compound; space group; case; expt.; theory; remark; result
TiK2O3; Cmcm; Al_Ti defect; -; r2SCAN with HSE06 band edges; -; "number of unpaired spins in charge state +1 0.00; number of unpaired spins in charge state 0 1; number of unpaired spins in charge state -1 0.00"
Hf2LiN3; Cmcm; -; -; r2SCAN shifted to the HSE06 gap; -; "theoretical offset of the absorption onset above the band gap 0.03 eV; photon energy hν at the 10 per micron onset of direct absorption 3.88 eV; direct-transition absorption coefficient α(589 nm) 6.9 per μm; limiting efficiency of a 0.5-micrometre-thick solar cell based on the direct absorption spectrum 29.8 %"
Ca3SeO6; P21/c; -; -; DFT-r2SCAN; -; "electron effective mass me* along the b direction 0.90 m_e; electron effective mass at 3° from the normal to the ab plane 0.95 m_e; electron effective mass at 3° from the a axis 1.5 m_e"
MgYb2Se4 spinel; -; -; -; r2SCAN+rVV10; -; "EFG Vzz (Mg) -0.01 ×10²¹ V/m²; EFG Vzz (Se) 2.15 ×10²¹ V/m²; η of the EFG at Se 0.30"
CuLaO3; Ama2; -; -; DFT-r2SCAN; -; "G-modulus 55.1 GPa; Young's modulus E 144 GPa; ν 0.31; ρ_calc 5.98 g cm⁻³; hydrostatic bulk modulus 123 GPa; AU 0.55"
SnCsIO6; P312; -; -; DFT-HSE06; -; "theoretical minimum direct energy gap 4.31 eV; bandgap calculated with spin–orbit coupling (SOC) 4.17 eV; theoretical lowest direct energy gap with spin–orbit effects 4.30 eV"
WVTiB3; Pmn21; -; -; DFT-r2SCAN; -; "G-modulus 235 GPa; Young's modulus E 554 GPa"
KNaTeO3·3H2O; P31c; -; -; DFT-r2SCAN; -; "percentage change in lattice constant a for a volume change of 1% 0.31; percentage lattice strain Δc/c at 1% volume dilatation 0.37"
FeLa3SrLiO8; Amm2; -; -; r2SCAN+U; -; "average Li Bader charge 0.89 e; average Sr Bader charge 1.59 e; average La Bader charge 2.11 e; average Fe Bader charge 1.88 e; average O Bader charge -1.34 e"
CsNa3P4O12·4H2O; Imm2; -; -; DFT-r2SCAN; -; "F_vib(50 K) 141 meV per atom; F_vib(100 K) 139 meV per atom; F_vib(200 K) 130 meV per atom; F_vib(298 K) 115 meV per atom; F_vib(600 K) 39 meV per atom; F_vib(1000 K) -107 meV per atom"
PtNiO4; I41md; -; -; r2SCAN+U; -; "optical absorption per unit volume of a small spherical particle in water between 400 and 700 nm 17 μm²/μm³; optical absorption per unit volume of a small spherical particle in water between 700 and 1350 nm 13 μm²/μm³"
Ca3Ni6GaB2; R-3m; -; -; DFT-r2SCAN; -; "EFG Vzz (Ni) -1.52 ×10²¹ V/m²; η of the EFG at Ni 0.38; magnitude of the Ni quadrupole coupling constant 5.95 MHz; maximum nickel nuclear quadrupole resonance (NQR) frequency 3.04 MHz; EFG Vzz (Ga) -1.60 ×10²¹ V/m²; η of the EFG at Ga 0.00"
amorphous Fe80B12Ge8; -; -; -; DFT-r2SCAN; a learned potential made the glass; density d 7.53 g cm⁻³
Ti4La3BaO12; P1; -; -; r2SCAN+U; -; "average Ba Bader charge 1.54 e; average La Bader charge 2.14 e; average Ti Bader charge 2.12 e; average O Bader charge -1.37 e"
Cr2CoSe4; Fd-3m; -; -; DFT-r2SCAN; -; "valence-band effective DOS at 300 K 2e+19 per cm³; energy offset ΔE to the next same-spin valence band 0.00 eV; energy distance to the opposite-spin VBM 0.20 eV"
Zn2TeSe; I-42d; -; -; r2SCAN+rVV10; -; "B/G 2.17; longitudinal sound velocity vL 4.15 km s⁻¹; shear sound velocity 2.22 km s⁻¹; average sound speed v_avg 2.48 km s⁻¹; Debye temperature θD 252 K; κL,min 0.56 W/mK"
Th2N2S; P-3m1; -; -; r2SCAN shifted to the HSE06 gap; -; "static refractive index n(0) 2.59; ε∞ 6.72; index of refraction at 589 nm 2.72; long-wavelength refractive-index anisotropy 0.013; 589 nm birefringence 0.017; photon energy hν at the 1 per micron onset of direct absorption 3.49 eV"
Sc11Sb3O24; P1; -; -; r2SCAN shifted to the HSE06 gap; -; "static refractive index n(0) 2.01; ε∞ 4.04; index of refraction at 589 nm 2.05; long-wavelength refractive-index anisotropy 0.024; 589 nm birefringence 0.026; Vd 38"
ZnAu4Cu2; I4/mmm; -; -; DFT-r2SCAN; -; volume 16.3 Å³/atom
Al2Au4MgSc; R-3m; -; -; DFT-r2SCAN; -; D(EF) with spin-orbit interaction 0.36 per eV per atom
RbGaCr2O8; C2/m; Cr on Ga's site, in equilibrium with the phases into which the crystal would decompose; -; r2SCAN with HSE06 band edges; further charges may be stable; formation energy for EF in the middle of the band gap -0.06 eV
Sn2HgPb3S6; C2/m; -; -; DFT-PBEsol; -; average distance from the Hg site to its 6 nearest neighbors 2.810 Å
AlTlO2; Fd-3m; -; -; DFT-HSE06; -; "ε∞ 4.52; index of refraction (n) 2.13; birefringence 0.000; below-gap reflectance 0.130; clamped-ion polarisability 8.24 Å³ per formula unit"
PtAg6Au12; R-3; -; -; DFT-r2SCAN; -; D(EF) with spin-orbit interaction 0.30 per eV per atom
grattarolaite (Fe3PO7); R3m; -; ordered moment 4.3 μB (rhombohedral, non-centrosymmetric, powder, for Fe); DFT-r2SCAN; not the ground state; maximum atom-resolved spin moment 4.167 μB
Sr2BaS3; Immm; -; -; HSEsol; -; "vt (polycrystal) 2.843 km s⁻¹; elastic-constant Debye temperature TD 307.7 K"
VRbO3; Pbcm; conduction electrons; -; r2SCAN + SOC; The electrons are so heavy that they may hop rather than move in bands, which the calculation assumes; "absolute Seebeck coefficient S(T = 900 K) at doping level N = 1e+18 cm⁻³ -840 μV K⁻¹; absolute Seebeck coefficient S(T = 900 K) at doping level N = 1e+19 cm⁻³ -641 μV K⁻¹; absolute Seebeck coefficient S(T = 900 K) at doping level N = 1e+20 cm⁻³ -442 μV K⁻¹; absolute Seebeck coefficient S(T = 900 K) at doping level N = 1e+21 cm⁻³ -242 μV K⁻¹"
BiPd8Te2; Cm; -; -; DFT-r2SCAN; -; "number of 5s electrons per tellurium atom in filled states 1.7; band center ε_5s − EF of occupied Te states -12.91 eV; number of 5p electrons per tellurium atom in filled states 4.0; band center ε_5p − EF of occupied Te states -5.20 eV"
BaCaZnTe3; Cmcm; +2.25% shear strain between [001] and [100]; -; DFT-r2SCAN; -; "lowest zone-center optical phonon frequency (negative if imaginary) 29.30 cm^-1; average high-frequency dielectric constant 6.394; orientationally averaged refractive index in the long-wavelength limit 2.529"
YP5O14; C2/c; -; -; DFT-r2SCAN; -; second-order elastic constant C46 6.4 GPa
NaTiO(AsO4); P21/c; -; -; DFT-r2SCAN; -; "G-modulus 50.9 GPa; Young's modulus E 128 GPa; ν 0.25; ρ_calc 3.89 g cm⁻³; hydrostatic bulk modulus 81.6 GPa; AU 0.74"
FeVTi4; C2/m; -; -; DFT-r2SCAN; -; bulk modulus B0 114 GPa